Computed values

## TiCl3 (P-1)
r2SCAN+U+rVV10 results
elastic constant (C24): 0.0 GPa
elastic constant (C25): -1.5 GPa
elastic constant (C26): -0.2 GPa
elastic constant (C34): 0.1 GPa
elastic constant (C35): 0.2 GPa
elastic constant (C36): -0.1 GPa

## rhombohedral ordered BaSe0.5S0.5 (R-3m), substitutional Eu impurity at the Ba site, growth conditions most conducive to defect formation
r2SCAN+rVV10 with HSE06 band edges results
formation energy with Fermi level in mid gap: 0.20 eV

## trigonal Mg3O11Ta6 (P-3m1)
r2SCAN meta-GGA results
electrons per atom (filled shells, Ta 5d): 3.2
band centre from the valence band top (filled shells, Ta 5d): -3.38 eV
electrons per atom (filled shells, O 2p): 5.1
band centre from the valence band top (filled shells, O 2p): -5.71 eV

## orthorhombic CeFrTe3Zn (Cmcm)
HSE06 hybrid DFT results
calculated least direct gap: 2.29 eV

## Hf3InC (Pm-3m)
r2SCAN meta-GGA results
magnetic moment: 0.00 μB per atom

## alpha-zinc chloride
r2SCAN+rVV10 results
bulk modulus: 17 GPa
measured: ZnCl2 (distorted CdI2 type): bulk modulus 45 GPa (high-pressure form)

## tetragonal GeMg2SnSr (P4/mmm), m/n superlattice, m = 2, n = 2
PET-OMat-S (machine-learned potential) results
bulk modulus: 40 GPa

## tetragonal CaCoSb2 (P4/nmm)
GGA-PBEsol results
density of states within about 0.4 eV of the Fermi level: 0.602 states/eV per atom
spin polarisation near the Fermi level: -0.81 %
largest spin moment on one atom: 0.575 μB

## tetragonal Ba2Cr2CsF11 (I4/mmm)
r2SCAN+U results
magnetic moment: 0.00 μB per atom

## trigonal CoILu (P-3m1)
HSE06 hybrid DFT results
calculated band gap: 0.00 eV

## cubic BiCsKRb (F-43m)
PET-MAD-S 1.6+D3(BJ) (machine-learned potential) results
lowest optical phonon at the zone centre (negative if imaginary): 49.26 cm⁻¹

## delta-hafnium nitride, ε_[111] = +1.2%, uniaxial
OFR2 results
density of states within about 0.2 eV of the Fermi level: 0.301 states/eV per atom
mean Fermi velocity: 10.83 10⁵ m/s
energy relative to the unstrained cell: 1.506 meV/atom
uniaxial stress, positive in tension: 3.939 GPa

## monoclinic Au2P2Se6 (C2/m)
r2SCAN+rVV10 results
volume: 24.7 Å³ per atom

## La2Pd6B (R-3m)
r2SCAN meta-GGA results
unscreened plasma energy of free electrons: 3.02 eV
least unscreened plasma energy over polarisations: 2.73 eV
lowest plasmon: 11.29 eV
sunlight absorbed by an opaque piece: 49 %
daylight through a 10 nm film: 28 %
width of hyperbolic range: 0.00 eV

## LiBa4Bi3O12 (Im-3m)
mBJ results
hole mass (harmonic mean over directions): 1.501 m_e

## monoclinic AsBi2S2 (C2/m), temperature: 600, carriers: electrons, doping: 19
phonons at Γ and the response to a field (r2SCAN+rVV10) results
static permittivity, as AMSET was given it: 41.3
polar phonon's effective energy: 22 meV

## monoclinic AsLa6Sb2Te3 (C2/m)
PET-MAD-S 1.6 (machine-learned potential) results
bulk modulus: 55 GPa

## tetragonal CrPt6W (P4/mmm)
r2SCAN meta-GGA results
bulk modulus: 256 GPa

## Y6Ag5Zn (Cmmm)
r2SCAN meta-GGA results
colour CIELAB (L*): 72
colour CIELAB (a*): 2
colour CIELAB (b*): 10
colour CIELAB (C*): 11

## La2Pd4InGa (P-3m1)
r2SCAN meta-GGA results
states at the Fermi level: 0.48 per eV per atom

## perovskite calcium iridate
r2SCAN meta-GGA results
calculated band gap with spin-orbit coupling: 0.00 eV
measured: CaIrO3 (post-perovskite, Cmcm): band gap 0.34 eV (resistivity)

## trigonal LaNi2ScSn2 (P-3m1)
SOGGA results
density of states within about 0.2 eV of the Fermi level: 0.489 states/eV per atom

## tetragonal AlBaMg2Pd (P4/mmm)
r2SCAN meta-GGA results
field gradient Vzz (Mg): -3.49 ×10²¹ V/m²
quadrupole coupling size (Mg): 16.8 MHz
highest NQR line (Mg): 4.99 MHz
field gradient Vzz (Pd): -2.84 ×10²¹ V/m²

## MgRh5Zn4 (P4/mmm)
r2SCAN meta-GGA results
shear modulus: 79.8 GPa
Young's modulus: 208 GPa
Poisson ratio: 0.30
density: 9.79 g/cm³
hydrostatic bulk modulus: 177 GPa
universal anisotropy index: 0.57

## orthorhombic Cu3S4Te (Pmn2_1)
r2SCAN meta-GGA results
calculated band gap: 0.00 eV

## double perovskite Ba2EuNbO6 (Fm-3m)
r2SCAN meta-GGA results
nearest neighbours (Nb–O): 1.99 Å
nearest neighbours (Eu–O): 2.28 Å
nearest neighbours (Ba–O): 3.02 Å

## Sr3GeO5 (I4cm)
r2SCAN with independent particles and HSE06's gap, where absorption reaches 1 per μm results
photon energy at which absorption reaches 1 per μm: 4.75 eV

## orthorhombic Ga2O6Sr3 (Pbcn)
HSE06 hybrid DFT results
calculated band gap: 4.11 eV

## hexagonal InNi3Sn5 (P6/mmm)
r2SCAN meta-GGA results
field gradient Vzz (Ni): -3.53 ×10²¹ V/m²
field gradient's asymmetry (Ni): 0.09
quadrupole coupling size (Ni): 13.8 MHz
highest NQR line (Ni): 6.93 MHz
field gradient Vzz (In): -1.09 ×10²¹ V/m²
field gradient's asymmetry (In): 0.00

## orthorhombic Fe3Si5U2 (Ibam)
r2SCAN meta-GGA results
elastic constant (C44): 104 GPa
elastic constant (C55): 91.7 GPa
elastic constant (C66): 109 GPa

## tetragonal MoScTi2 (P4/mmm)
r2SCAN meta-GGA results
field gradient Vzz (Sc): -1.80 ×10²¹ V/m²
field gradient's asymmetry (Sc): 0.00
quadrupole coupling size (Sc): 9.55 MHz
highest NQR line (Sc): 2.05 MHz
field gradient Vzz (Ti): 1.60 ×10²¹ V/m²
field gradient's asymmetry (Ti): 0.00

## tetragonal Sr2MgMoO6 (strontium magnesium molybdate) (I4/m), (100) surface, O termination above O, from the bulk band edges
HSE06 hybrid DFT results
surface electron affinity: 3.60 eV